| Formula | Symmetry | Case | Theory | Remark | Calculated energy gap [eV] | experiment |
|---|---|---|---|---|---|---|
| HfTiCu | P4/nmm | (110) surface, 8.6 Å film | HSE | - | 0.0 | - |
| GaAlS2Se | No. 8 | +0.5% biaxial strain in the (100) plane | r²SCAN | - | 2.4 | - |
| macedonite (PbTiO3) | - | +1.5% shear strain between [001] and [100] | HSE | - | 3.1 | - |
| LaMgPd | Pmma | - | r²SCAN | - | 0.0 | - |
| ZnGa | P4/mmm | - | r²SCAN | - | 0.0 | - |
| Sr2(CO3)2Cl | No. 12 | - | HSE | - | 0.0 | - |
| BaMgF4(010) | No. 63 | 7.2 Å film | LDA | - | 6.5 | bulk BaMgF4 (Cmc21): optical gap = 9.5 eV (absorption onset from transmission and excitation spectra) |
| EuCm(PO4)2 | No. 119 | - | HSE | - | 2.6 | - |
| MnFe5P | P4/mmm | - | HSE | doubtful: the cell isn't fully relaxed | 0.0 | - |
| Sn5C | P-6m2 | - | HISS | - | 0.0 | - |
| NbAsS | No. 71 | -3% uniaxial strain along [001] | HSE | - | 0.0 | - |
| C14H20O8 | No. 5 | - | HSE | - | 6.4 | - |